DFT results

[HSE06+SOC] Mg3Cu2Zn2P4 (space group P-3m1): undoped Seebeck coefficient α at room temperature (scattering rate ∝ DOS) = 69 uV/K, undoped Seebeck coefficient α at 600 K (scattering rate ∝ DOS) = 67 uV/K, undoped Seebeck coefficient α at 900 K (scattering rate ∝ DOS) = 69 uV/K
[SevenNet-l3i5 (machine-learned potential)] wurtzite mercury telluride: volume = 37.0 A^3/atom; vs experiment: HgTe (F-43m): volume 33.85 Å³/atom (diffraction)
[r²SCAN+SOC] CaBiO₃ (space group No. 146), holes (remark: The undoped crystal's own electrons and holes change the coefficient by 10 μV/K or more up to 10¹⁹ per cm³ at 900 K, and the second set's often at heavier doping and lower temperature too. Those values hang on the gap, and on giving electrons and holes the same relaxation time. r2SCAN usually makes a gap too narrow. HSE06 gives these bands a gap of 1.66 eV): Seebeck coefficient at 600 K and a carrier concentration of 1e+18 cm⁻³ = 766 uV/K, Seebeck coefficient at 600 K and a carrier concentration of 1e+19 cm⁻³ = 568 uV/K, Seebeck coefficient at 600 K and a carrier concentration of 1e+20 cm⁻³ = 369 uV/K, Seebeck coefficient at 600 K and a carrier concentration of 1e+21 cm⁻³ = 168 uV/K
[r²SCAN] LaRhPtSb₂ (space group No. 129): net magnetization = 0.00 μ_B/atom
[HSE06+SOC] GeAs₂Se₄ (space group No. 166): undoped conductivity σ divided by scattering time τ at 600 K = 0.0074 ×10¹⁸ per Ω m s, undoped conductivity σ divided by scattering time τ at 900 K = 0.17 ×10¹⁸ per Ω m s
[HSE06] Cd2Zn4S3Te3 (space group P3m1), In substituting for Cd (next to 3 S and 1 Te), 1 in 8: calculated largest energy gap near the Fermi level = 0.392 eV, calculated energy gap between occupied and unoccupied states = 0.000 eV
[r²SCAN] ErAu₃ (space group No. 59): plasma energy ħω_p along a = 5.1 eV, ħω_p,b = 5.5 eV, c-axis plasma frequency = 4.5 eV
[PBEsol+DMFT] CoPtPd2 (space group I-4m2), on the lattice of CoPtNi2: largest screened d-shell local moment in the paramagnetic phase = 1.296 μB, largest instantaneous d-shell magnetic moment = 1.769 μB, quasiparticle mass renormalisation = 2.291
[r²SCAN+rVV10] Nb3Se5Cl7 (space group P21/m), (10-1) surface, ending in 3 Se over Cl, from the bulk band edges: surface ionization potential (IP) = 5.64 eV
[r²SCAN] CaNb(BO₃)₂ (space group No. 148): N_V (300 K) = 8.3e+20 cm^-3
[r²SCAN] strontium zinc tungstate (Sr₂ZnWO₆) (space group No. 225): calculated minimum direct band gap with spin-orbit coupling = 3.37 eV
[BEEF-vdW] Co₂AuCuN (space group No. 123) (remark: not the ground state): electronic DOS in a window of about ±0.4 eV centered on the Fermi energy = 1.196 states/eV per atom, largest on-site spin moment = 0.896 μB